compound & space group & system & theory & calculated smallest valence-to-conduction band gap at the same k-point [eV] & experiment \\
\hline
B3N2As & I-4m2 & +1.6% biaxial strain in the (001) plane & GGA-PBE & 1.117 & - \\
CuPt-ordered Ga0.5Al0.5As & - & - & LDA (VWN) & 0.695 & - \\
PtS2 & P-3m1 & sheet, 3 layers & HSE06 & 1.753 & - \\
rock-salt NaF & Fm-3m & at 4.5 GPa & GW (G₀W₀@PBE) & 11.22 & NaF (Fm-3m) at ambient pressure: band gap 11.5 eV (approximate) \\
ordered Mg0.75Hg0.25Se & P-43m & - & GW (G₀W₀@PBE) & 2.358 & - \\
ordered Sc0.5In0.5N & R-3m & - & LDA & 2.531 & - \\
cesium auride (CsAu) & Pm-3m & - & HSE06 & 1.524 & - \\
thortveitite (scandium disilicate) & C2/m & - & WC & 4.521 & - \\
diamond cubic Si & Fd-3m & - & HSE06 & 3.345 & smallest direct gap 3.4 eV (298 K, at Γ) \\
half-Heusler ScPtSb & - & - & LDA & 1.059 & - \\
lime (calcium oxide) & - & under 15 GPa & WC & 3.799 & CaO (NaCl structure, Fm-3m) at ambient pressure: smallest direct gap 6.88 eV (2 K, at X) \\
B4 magnesium selenide & - & - & GGA-PBEsol & 2.522 & MgSe (zinc blende, F-43m): band gap 4.05 eV (300 K) \\
PbSiCl6 & P312 & - & GW (G₀W₀@PBE) & 5.565 & - \\
baddeleyite (zirconia) & - & under 3 GPa & GGA-PBEsol & 3.726 & ZrO2 (monoclinic, P21/c) at ambient pressure: smallest direct gap 5.3 eV (electron energy loss spectroscopy) \\
MgGeZnO3 & P3m1 & constrained to the MgCdZnO3 lattice & GGA-PBEsol & 1.103 & - \\
fluorite-type strontium chloride & - & uniaxial strain ∥ [111]: -4.5%, transverse dimensions constant & GW (G₀W₀@PBE) & 7.977 & unstrained SrCl2 (Fm-3m): band gap 7.5 eV (Cl K and L2) \\
B1 lithium chloride & - & (110)-plane biaxial strain: +1.5% & GW (G₀W₀@PBEsol) & 8.809 & unstrained LiCl (NaCl structure, Fm-3m): band gap 9.4 eV \\
ordered TlGeBr1.5I1.5 & Cm & - & HSE06@PBE & 0.874 & - \\
Ga2AlAs3 & I-4m2 & +2.25% [100] uniaxial strain & PBE0 & 2.081 & - \\
scandium oxide (Sc2O3) & R3m & - & GGA-PBE & 3.631 & Sc2O3 (Ia-3): band gap 6.0 eV (approximate) \\
B2NP & P3m1 & under 1.5 GPa & rSCAN & 1.065 & - \\
CdZn2S3 & Imm2 & (100)-plane biaxial strain: -0.5% & HSE06@PBE & 2.615 & - \\